First-principles data

LaBiIn₂O₆ [Imm2] by DFT (r2SCAN) (remark: without LO-TO splitting) → top optical phonon 637 cm-1
Mn₂Si(P₂O₇)₂ [C2/c], (001) slab, top layer O, then O and P by r2SCAN+U → surface energy 0.90 J/m2
CaCuPdF₆ [P4₂nm] by DFT (r2SCAN) → computed band gap 0.83 eV
Sr₃CaCoO₆ [R3̄c] by r2SCAN+U → rms displacement at 298 K (O, c) 0.075 Å, rms displacement at 298 K (O, perpendicular to c) 0.081 Å
CuHgSBr [Pmma] by r2SCAN+rVV10 → field gradient Vzz (Cu) 6.45 ×10²¹ V/m², field gradient's asymmetry (Cu) 0.32, quadrupole coupling size (Cu) 34.3 MHz, highest NQR line (Cu) 17.4 MHz, field gradient Vzz (S) -8.73 ×10²¹ V/m², field gradient's asymmetry (S) 0.41
YIrZn [Cmcm], substitutional Pd on the Ir site, 1 of 12 replaced by DFT (PBEsol) → substitution energy -0.41 eV
CsMgNiCl₆ [C2] by hybrid DFT (HSE06) → computed least direct gap 1.51 eV
V₃PtS₃Se₅ [P3m1], fixed Sn₃PtS₃Se₅ cell by DFT (LDA) → net moment 0.30 μB/atom
V5Ge3B [P63/mcm] by DFT (r2SCAN) → electrons per atom (filled shells, V 3d) 4.0, band centre from the Fermi level (filled shells, V 3d) -2.22 eV, electrons per atom (filled shells, Ge 4s) 1.3, band centre from the Fermi level (filled shells, Ge 4s) -9.74 eV, electrons per atom (filled shells, Ge 4p) 3.0, band centre from the Fermi level (filled shells, Ge 4p) -3.96 eV
LiAg₃Ti₂Se₆ [P31m] by r2SCAN+rVV10 → net moment 0.00 μB/atom
AgMg2InS4 [I-42m], Ag vacancy by r2SCAN with HSE06 band edges (remark: further charges may be stable) → unpaired electrons (charge +1) 0.00, unpaired electrons (charge 0) 1, unpaired electrons (charge -1) 0.00
YNiP [P63/mmc] by DFT (r2SCAN) → width of hyperbolic range 0.00 eV, mean interband ε2 from 800 to 2500 nm 16
Y2Zr3Rh2 [C2/m] by DFT (r2SCAN) → field gradient Vzz (Y) 6.51 ×10²¹ V/m², field gradient's asymmetry (Y) 0.37, field gradient Vzz (Rh) -12.2 ×10²¹ V/m², field gradient's asymmetry (Rh) 0.27
IrBr₂Cl₆ [C2/c] by r2SCAN+rVV10 → hole mass (along c) 0.72 m_e, hole mass (along b) 40 m_e, hole mass (normal to the bc plane) 43 m_e
Sr₂VO₄ [P2₁/c] by r2SCAN+U → rms displacement at 298 K (Sr, a) 0.091 Å, rms displacement at 298 K (Sr, b) 0.085 Å, rms displacement at 298 K (Sr, c) 0.091 Å, rms displacement at 298 K (V, a) 0.073 Å, rms displacement at 298 K (V, b) 0.072 Å, rms displacement at 298 K (V, c) 0.078 Å
AgAu₆Zn₄ [I4̄2m] by DFT (r2SCAN) → volume 17.4 Å³/atom
In₆N₂P₃Sb [Pm] by DFT (PBEsol) → volume 22.8 Å³/atom
Si2Se [Cmcm] by the RPA on formation and cohesion (on r2SCAN's orbitals) → cohesive energy by the RPA 3.97 eV per atom, formation energy by the RPA -0.209 eV per atom
Ag₃Hg₂AsI₄ [I4̄m2] by DFT (r2SCAN) → net moment 0.00 μB/atom
Mo₅CrSi₂ [P4̄m2] by r2SCAN+SOC → magnetic anisotropy constant 0.22 MJ/m³, magnetic anisotropy energy 0.16 meV per magnetic atom, spin magnetisation 0.07 T
K₂NaO(NO₂) [I4cm] by DFT (r2SCAN) → volume 17.4 Å³/atom
C15H18ClNO2 [P21] by r2SCAN+rVV10 → quadrupole coupling size (Cl) 67.4 MHz, highest NQR line (Cl) 33.8 MHz
Ga3BiTe2 [I4/mmm] by DFT (PBEsol) → energy of formation -0.14 eV/atom
B20 NiSi [P2₁3], uniaxial [001] strain of -2.4% by PET-MAD-S 1.6 (machine-learned potential) → lowest optical phonon at the zone centre (negative if imaginary) 96.42 cm⁻¹
Fe₁₃Si₂ [P1̄] by DFT (r2SCAN) → resistivity times mean free path along worst axis 14.0 ×10⁻¹⁶ Ω m², spin polarisation of current 67 %
MoN [P63/mmc] by DFT (r2SCAN) → zero point swelling 0.61 % of volume, volume at 300 K 10.09 Å³/atom, density at 300 K 9.05 g/cm³, static bulk modulus 369 GPa, bulk modulus at 0 K 360 GPa, bulk modulus at 300 K 355 GPa; vs experiment: MoN (P63mc): volume 10.01 Å³/atom (diffraction), bulk modulus 360 GPa (polycrystal, ultrasonic velocities); MoN (hexagonal): density 9.2 g/cm³ (298 K)
Dy₂O₂S [P3̄m1], p-type transport by r2SCAN+SOC → Seebeck coefficient at 900 K (doping 1e+18 per cm³) 727 μV/K, Seebeck coefficient at 900 K (doping 1e+19 per cm³) 529 μV/K, Seebeck coefficient at 900 K (doping 1e+20 per cm³) 333 μV/K, Seebeck coefficient at 900 K (doping 1e+21 per cm³) 148 μV/K
Hf2V2O9 [Cmce], temperature: 300 by Boltzmann equation in r2SCAN+U → mean width of the phonons, as a share of their frequency, in r2SCAN+U at 300 K 2.9 %, share of the lattice thermal conductivity that is tunnelling between modes at 300 K by the Boltzmann equation in r2SCAN+U 22.46 %
Au5InSi [P4/mmm] by DFT (r2SCAN) → states at Fermi level with spin-orbit coupling 0.30 per eV per atom
Li₃YbSb₂ [P3̄m1] by DFT (r2SCAN) → plasma frequency 2.19 eV, rms Fermi velocity 2.12 ×10⁵ m/s, resistivity times mean free path 31.6 ×10⁻¹⁶ Ω m², lowest plasma frequency 1.63 eV, highest plasma frequency 2.42 eV, resistivity times mean free path along best axis 28.9 ×10⁻¹⁶ Ω m²
Sn₂GeSe₃ [P3m1] by r2SCAN+rVV10 shifted to the HSE06 gap → computed onset above band gap 0.02 eV, onset of direct absorption at 10 per μm 0.82 eV, direct absorption at 589 nm 74 per μm, efficiency of an ideal solar cell 0.5 μm thick by direct absorption 6.0 %
KSmSe2 [R-3m], +1% uniaxial strain along [11-20] by DFT (PBEsol) → volume 29.7 Å³/atom